DFT results

crystal & space group & lab value & functional & relative volume increase due to zero-point motion [% of volume] & equilibrium volume at 300 K [A^3/atom] & density at 300 K [g/cm^3] & static bulk modulus [GPa] & bulk modulus of elasticity at 0 K [GPa] & bulk modulus of elasticity at 300 K [GPa] \\
\hline
antiperovskite Mn$_3$PdN & - & volume = 12.60 Å³/atom (diffraction) & r²SCAN & 0.73 & 12.79 & 7.41 & 134 & 130 & 127 \\
W$_2$C (tungsten semicarbide) & P$\bar{3}$1m, trigonal & W2C (hexagonal close-packed, P63/mmc): density = 17.2 g/cm³ (directly measured density) & r²SCAN & 0.40 & 12.56 & 16.73 & 353 & 347 & 342 \\
Nb$_5$Si$_3$ (pentaniobium trisilicide) & I4/mcm, tetragonal & volume = 16.03 Å³/atom (diffraction), density = 7.19 g/cm³ (β, X-ray) & r²SCAN & 0.36 & 16.22 & 7.02 & 204 & 201 & 199 \\